Computed values

In3Rh2Sc2 (C2/m) by DFT (r2SCAN) => unscreened plasma energy of free electrons 3.80 eV, least unscreened plasma energy over polarisations 3.20 eV, lowest plasmon 12.62 eV, sunlight absorbed by an opaque piece 45 %, daylight through a 10 nm film 28 %, width of hyperbolic range 0.00 eV
B5P2AsBi2 (C2), at a pressure of 20 GPa by PET-OMat-S (machine-learned potential) => volume 13.4 Å³ per atom
Mg2Pd3Bi2 (R3m) by DFT (r2SCAN) => unscreened plasma energy of free electrons 5.03 eV, least unscreened plasma energy over polarisations 4.96 eV, lowest plasmon 12.90 eV, sunlight absorbed by an opaque piece 45 %, daylight through a 10 nm film 25 %, width of hyperbolic range 0.00 eV
C4H6F4Li2N2O11S4 (P-1), F 1s core level, reference: LiF, in space group 225 by DFT (r2SCAN) => binding energy shift 3.50 eV, initial state part of the shift 4.24 eV, screening part of the shift -0.73 eV
In6Ag12Mg (R-3) by DFT (r2SCAN) => theoretical band gap 0.00 eV
CrHf6As2 (P-62m) by DFT (r2SCAN) => quadrupole coupling size (As) 9.26 MHz, highest NQR line (As) 4.64 MHz
RhNiW2 (Pmm2) by DFT (r2SCAN) => interband ε2 (3 eV) 27, interband ε2 (5 eV) 14
InMnMgO4 (P4_122), 600 K by r2SCAN+U => median free path (heat carriers) 72 nm, median speed (heat carriers) 3.5 km/s, median lifetime (heat carriers) 15 ps
Pd2NpGe2 (I4/mmm) by HISS => theoretical band gap 0.00 eV
SmK3As2S8 (C2/c), r2SCAN+rVV10 optimized structure by PBE0 (remark: 4f levels left out) => theoretical least direct gap 3.62 eV; vs measured: band gap 2.2 eV (UV/vis/NIR spectroscopy)
Zr4Mo (I4/m) by PET-OMAD-S (machine-learned potential) => lowest optical phonon at the zone centre (negative if imaginary) 70.69 cm⁻¹
Al4ZnZr (Cmmm) by DFT (r2SCAN) => interband ε2 (0.5 eV) 52, interband ε2 (0.75 eV) 42, interband ε2 (1 eV) 40, interband ε2 (1.25 eV) 40, interband ε2 (1.5 eV) 45, interband ε2 (2 eV) 40
VK2CsF6 (P2_1/c) by r2SCAN+U => distance to the next valence band of its spin 0.00 eV
BaCaBiF (P4/nmm) by DFT-PBEsol (remark: doubtful) => hole mass (harmonic mean over directions) 0.678 m_e
Ba2CaSeO6 (Fm-3m), (110) surface, ending in 2 O over Ba2CaSeO2, from the bulk band edges by DFT (r2SCAN) => surface electron affinity 2.83 eV
Na3Ga(SO4)3 (R-3) by DFT (r2SCAN) => electron effective mass 0.68 electron masses
AmKO4 (C2/c) by DFT (r2SCAN) => formation energy -1.94 eV per atom
Sr2BN2F (Pnma), N antisite on the B site by r2SCAN with HSE06 band edges => transition level above valence band (+2/+1) 1.24 eV, transition level below conduction band (+2/+1) 2.50 eV, transition level above valence band (+1/0) 1.25 eV, transition level below conduction band (+1/0) 2.49 eV, transition level above valence band (0/-1) 3.15 eV, transition level below conduction band (0/-1) 0.59 eV
V3S2 (I4/mmm) by r2SCAN+rVV10 => interband ε2 (3 eV) 13, interband ε2 (5 eV) 8.7
RuLa2Si (R3m), (11-20)-oriented surface, 10.4-Å-thick slab by optB88-vdW => work function 3.30 eV
AlMn3V2 (P4/mmm) by DFT (r2SCAN) => bulk modulus 86 GPa
potassium nonahydridorhenate (K2ReH9) (P-62m), n-type conduction by HSE06 with spin–orbit coupling => highest power factor over relaxation time (300 K) 20 ×10¹⁰ W/(m K² s), highest power factor over relaxation time (600 K) 25 ×10¹⁰ W/(m K² s), highest power factor over relaxation time (900 K) 25 ×10¹⁰ W/(m K² s)
CsCl-type CoTi, 600 K by DFT (r2SCAN) => cubic forces at classical thermal displacements percent of harmonic 15, four phonon percent of heat carrying phonons scattering 27, tunnelling percent of conductivity 1
Y3LaO6 (Ia-3) by DFT (r2SCAN) => electronic permittivity 3.83, ionic permittivity 11.1, refractive index 1.96, birefringence 0.000, reflectance below the gap 0.105, electronic polarisability 18.2 Å³ per formula unit